DFT results

When ZrTiCu in P4/nmm is calculated with r²SCAN, the heat of formation is -0.12 eV per atom.
We ran PET-OMat-S (machine-learned potential) on tetragonal Ag₂CdVTe₄ in I4̄2m, no. 121 and found that its frequency of the lowest Γ-point optical mode (negative values denote imaginary frequencies) is 33.14 1/cm.
We ran r²SCAN on VCr5Ga2 in P-4m2 and found that its average V Bader charge is 0.70 e, its average Cr Bader charge is 0.14 e and its average Ga Bader charge is -0.69 e.
When Au3VS3Te in R3m is calculated with OFR2, the volume per atom is 25.2 Å^3/atom.
When orthorhombic Cs₂NaAlSb₂ in Ibam, no. 72 is calculated with r2SCAN+rVV10, the electric field gradient Vzz at Sb is -14.1 ×10²¹ V/m², the EFG asymmetry parameter η at the Sb site is 0.32, the magnitude of the Sb quadrupole coupling constant is 185 MHz and the max. NQR freq. (Sb) is 54.4 MHz.
We ran r2SCAN+rVV10 with HSE06 band edges on the P3₂21 SiO₂ (101̄0)/P4₂/mnm TiO₂ (110) heterojunction, coincidence cell 3 and found that its Ev(SiO₂) - Ev(TiO₂) is -1.10 eV and its Ec(SiO₂) - Ec(TiO₂) is 3.39 eV.
We ran HSE06 on monoclinic SrAs₂O₄ in C2/m, no. 12 and found that its calculated bandgap energy is 4.94 eV.
When monoclinic Cu₂HfSeS₂ in C2/m, no. 12 is calculated with r2SCAN with spin–orbit coupling (remark: The undoped crystal's own electrons and holes change the coefficient by 10 μV/K or more up to 10¹⁹ per cm³ at 900 K, and the second set's often at heavier doping and lower temperature too. Those values hang on the gap, and on giving electrons and holes the same relaxation time. r2SCAN usually makes a gap too narrow), the relaxation-time-normalized electrical conductivity of the undoped crystal along its most conductive axis at 600 K is 0.0019 ×10¹⁸ per Ω m s, the relaxation-time-normalized electrical conductivity of the undoped crystal along its most conductive axis at 900 K is 0.070 ×10¹⁸ per Ω m s, the σ2/τ (undoped, 600 K) is 0.00057 ×10¹⁸ per Ω m s, the σ2/τ (undoped, 900 K) is 0.020 ×10¹⁸ per Ω m s, the undoped conductivity-to-relaxation-time ratio in the third most conductive principal direction at 600 K is 0.00031 ×10¹⁸ per Ω m s and the undoped conductivity-to-relaxation-time ratio in the third most conductive principal direction at 900 K is 0.010 ×10¹⁸ per Ω m s.
We ran HSE06 on P on Si's site in Cu2CdSiTeSe3 in Cm and found that its trap level Et − Ev (0/+) is 0.97 eV, its donor ionization energy (0/+) is 0.40 eV, its acceptor ionization energy (−/0) is 1.32 eV and its trap depth Ec − Et (−/0) is 0.05 eV.
When orthorhombic Sr₂ZnHfS₅ in Cmc2₁, no. 36 is calculated with r²SCAN, the DOS effective mass md* of the conduction band is 0.90 m₀, the effective density of states for electrons at T = 300 K is 2.1e+19 cm^-3, the energy separation to the next conduction band is 0.27 eV, the hole effective mass mh* is 1.0 m₀, the m*_DOS,h is 1.2 m₀ and the effective valence band density of states (300 K) is 3.1e+19 cm^-3.
We ran r2SCAN+rVV10 on C16H22N10O10 in P-1 and found that its heat of formation is -0.10 eV per atom.
When triclinic Ba₂Ru₇O₁₈ in P1̄, no. 2 is calculated with r²SCAN (remark: doubtful), the lattice parameter a is 6.767 Å, the cell length b is 7.152 Å and the lattice constant c is 7.527 Å.
We ran r2SCAN+rVV10 on tetragonal PaPuSe₄ in P4/mmm, no. 123 and found that its plasma frequency ωp is 0.47 eV, its vF,rms is 1.46 ×10⁵ m/s, its figure of merit ρ0λ is 394 ×10⁻¹⁶ Ω m², its ωp,min is 0.46 eV, its ωp,max is 0.47 eV and its ρ × λ (best axis) is 389 ×10⁻¹⁶ Ω m².
When monoclinic WGeAs in C2/m, no. 12 is calculated with r²SCAN, the real part of the relative permittivity at 633 nm is 19 and the imaginary part of the relative permittivity at 633 nm is 13.
When hexagonal Ta₂WN₃ in P6̄m2, no. 187 is calculated with r2SCAN+SOC, the density of states within about 0.2 eV of the Fermi energy is 0.334 states/eV per atom.
When CS14 in R-3m (at 2 GPa) is calculated with r2SCAN+rVV10, the calculated bandgap energy is 2.51 eV.
We ran HSE06 on holes trapped by the film itself in a-La₁₈.₁₈Si₁₈.₁₈O₆₃.₆₄ (remark: this method failed its lab check; a learned potential made the glass) and found that its std. dev. of the +2/+1 charge transition level (above VBM, over sites) is 0.44 eV, its std. dev. of the +1/0 charge transition level (above VBM, over sites) is 0.19 eV and its std. dev. of the +2/0 charge transition level (above VBM, over sites) is 0.20 eV.
We ran r²SCAN on tetragonal HgCd₄O₅ in I4/m, no. 87 and found that its Hg 5d contribution to N(EF) in states per eV per Hg atom is 0.088, its Cd 4d contribution to N(EF) in states per eV per Cd atom is 0.008 and its O 2p contribution to N(EF) in states per eV per O atom is 0.11.
We ran EAM (force field) on orthorhombic TaPt in Pmma, no. 51 (remark: doubtful: it relaxed to a cell whose proportions differ from the given one's by over 8%; without LO-TO splitting) and found that its ω_max(Γ) is 160 1/cm.
We ran r2SCAN+rVV10 on trigonal In₃SeBr₇ in P3m1, no. 156 and found that its average In Bader charge is 1.45 e, its average Se Bader charge is -0.69 e and its average Br Bader charge is -0.52 e.
When triclinic RbGaBr₆ in P1, no. 1 is calculated with PBEsol, the volume per atom is 38.1 Å^3/atom.
We ran r2SCAN+U on cubic perovskite RbVF₃ and found that its volume per atom is 14.7 Å^3/atom. Experimentally, RbVF3 (Pm-3m) has a volume of 14.63 Å³/atom (diffraction).
When a potassium dopant on a cesium site in monoclinic CsRb₃Cu₂P₂ in Pm, no. 6 (1 out of 4) is calculated with r2SCAN+D3(BJ) (remark: doubtful: it includes the strain energy of another functional's geometry), the ΔE_sub is -0.05 eV.
When tetragonal Ca₂Pt₃ZnGa₄ in P4̄m2, no. 115 is calculated with r²SCAN, the L* (CIELAB colour) is 86, the redness (a*) is -1, the b* coordinate in CIELAB colour space is 9 and the chroma C* is 9.
When Fm-3m NaF(100) on Fm-3m Tl2PtCl6(100) is calculated with r2SCAN+rVV10, the ideal work of separation (W_sep) is 0.157 J m-2, the d_min (film–substrate) is 2.95 Å and the interfacial dipole is -0.0511 eV.
We ran r²SCAN on RhPdSb4 in P21/c and found that its average interband ε₂ between 800 and 2500 nm is 27.
When rhombohedral Bi2Te3 in R-3m (-3.6% uniaxial strain along [1-100], other dimensions held) is calculated with HSE06+D3, the frequency of the lowest Γ-point optical mode (negative values denote imaginary frequencies) is 39.58 1/cm.
We ran r²SCAN on tetragonal La₂Ni₃PdSn₄ in P4̄m2, no. 115 and found that its ε2 at 0.5 eV excluding the intraband (Drude) term is 58, its ε2 at 0.75 eV excluding the intraband (Drude) term is 31, its ε2 at 1 eV excluding the intraband (Drude) term is 24, its ε2 at 1.25 eV excluding the intraband (Drude) term is 17, its ε2 at 1.5 eV excluding the intraband (Drude) term is 15 and its ε2 at 2 eV excluding the intraband (Drude) term is 14.
When Pn3̄m SiC₂N₄ (111) on top of R3̄m MgB₉N (0001) is calculated with r2SCAN+rVV10, the d_min (film–substrate) is 1.64 Å.
We ran r²SCAN on orthorhombic V₆Mo₅Ir in Immm, no. 71 and found that its ⟨V_Bader⟩(V) is 10.3 Å³, its ⟨V_Bader⟩(Mo) is 17.3 Å³ and its ⟨V_Bader⟩(Ir) is 21.4 Å³.
When trigonal barium cadmium tantalate in P3̄m1, no. 164 is calculated with HSE06, the calculated smallest valence-to-conduction band separation at the same k-point is 5.26 eV.
When the (112̄0) facet of trigonal RuRhCoAl₃ in P3m1, no. 156 (film 4.1 angstroms in thickness) is calculated with r2SCAN+rVV10 (remark: doubtful: it includes the strain energy of another functional's geometry), the surface energy γ is 2.59 J m-2.